When trigonal RbNaZn2P2 (space group P-3m1, trigonal) is calculated with r²SCAN, the average QTAIM atomic volume of Rb is 27.8 Å³, the average QTAIM atomic volume of Na is 9.5 Å³, the average QTAIM atomic volume of Zn is 18.0 Å³ and the average QTAIM atomic volume of P is 32.0 Å³.
We ran GGA-PBEsol on tetragonal Pd4PtAg4 (space group I4/mmm, tetragonal) and found that its bulk modulus is 170 GPa.
We ran HSE on Li2Lu2Pd2SnSi (space group R3m) and found that its calculated minimum direct energy gap is 1.089 eV and its hole effective mass (harmonic mean over directions) is 0.192 m0.
We ran r2SCAN+rVV10 on Au2BiSb (space group R-3m) and found that its DOS(EF) (with SOC) is 0.42 per eV per atom.
When orthorhombic BaCu2Zn3 (space group Cmcm, orthorhombic) is calculated with r²SCAN, the 400–700 nm absorption cross section per volume of a sphere in water in the small-particle limit is 24 μm²/μm³ and the 700–1350 nm absorption cross section per volume of a sphere in water in the small-particle limit is 4.3 μm²/μm³.
We ran r²SCAN on a neutral Ti monovacancy (VTi) in monoclinic lithium titanium pyrophosphate (space group P21, monoclinic) (44-atom cell) and found that its net spin magnetic moment per cell is 0.000 μB and its maximum atom-resolved spin moment is 0.000 μB.
We ran r²SCAN on tetragonal Ti5WGa2 (space group I4/mmm, tetragonal) (remark: doubtful) and found that its basal-plane ρe-ph at 300 K is 70.36 μΩ·cm, its ρph(300 K) along c is 155.0 μΩ·cm, its EPC constant λ is 0.764 and its 300 K electron mean free path is 1.498 nm.
We ran r²SCAN on Ag7In4Ga (space group C2/m) and found that its spectral reflectance R(λ) at 450 nm is 74 %, its spectral reflectance R(λ) at 550 nm is 74 %, its spectral reflectance R(λ) at 633 nm is 74 % and its spectral reflectance R(λ) at 650 nm is 74 %.
We ran r2SCAN+rVV10 on monoclinic RbGdSiSe4 (space group P21, monoclinic) and found that its distance to the convex hull is 0.0 meV atom⁻¹, its atomisation energy per atom is 4.40 eV atom⁻¹ and its calculated density is 4.85 g/cc.
We ran r²SCAN on tetragonal PdInTaO6 (space group P42nm, tetragonal) and found that its hole effective mass in the ab plane is 3.1 m0 and its hole effective mass along the c axis is 18 m0.
When baddeleyite (zirconium(IV) oxide) is calculated with r²SCAN, the lowest Γ-point phonon frequency excluding acoustic modes (imaginary reported as negative) is 102.2 1/cm, the κl,avg (300 K) is 10.42 W/m·K and the orientation-averaged phonon thermal conductivity at 300 K for isotopically pure material is 10.53 W/m·K. Experiment gives ZrO2 (P21/c) a thermal conductivity of 7.1 W/(m K) (monoclinic, ceramic, 298 K).
When P63/mmc GaS(0001) on P-3m1 ThCu2P2(0001) is calculated with r2SCAN+rVV10 with HSE06 band edges, the valence band offset of GaS with respect to ThCu2P2 is -1.57 eV and the conduction band offset of GaS with respect to ThCu2P2 is 0.359 eV.
We ran r2SCAN+rVV10 on CsAlP2S7 (space group C2) and found that its distance to the convex hull is 0.0 meV atom⁻¹, its atomisation energy per atom is 3.80 eV atom⁻¹ and its calculated density is 2.71 g/cc.
We ran GGA-PBEsol on monoclinic Rh2Co3Ni (space group C2/m, monoclinic) (+1% uniaxial strain along [001]) (remark: without LO-TO splitting) and found that its top zone-centre optical mode is 277 1/cm.
We ran r2SCAN+rVV10 shifted to the HSE06 gap on Ba3Sb2 (space group R-3c) and found that its calculated optical absorption onset relative to Eg is 0.16 eV, its energy at which direct absorption first reaches 10 per micrometre is 2.02 eV, its direct optical absorption coefficient α at λ = 589 nm is 19 per μm and its ideal solar cell efficiency for a 0.5 μm thick absorber with direct absorption only is 25.5 %.
We ran GGA-PBEsol on tetragonal TiAg (space group P4/mmm, tetragonal) and found that its a-axis lattice constant is 2.774 Å, its lattice parameter c is 4.227 Å, its calculated density is 7.952 g/cc, its average nearest-neighbor distance is 2.774 Å and its shortest distance between silver and a neighbouring atom is 2.774 Å. In the lab, TiAg (P4/mmm) shows a = 2.902, c = 4.077 Å (diffraction).